AlSr3O4F in I4/mcm, No. 140 (site: Sr2) was studied in PBEsol ΔSCF, scaled to measurement, where its estimated E_abs (Ce³⁺, lowest 4f→5d) equals 3.30 eV. BaInI3 in Pnma was studied in r2SCAN+U ΔSCF, scaled to measurement, where its estimated E_abs (Ce³⁺, lowest 4f→5d) equals 3.09 eV.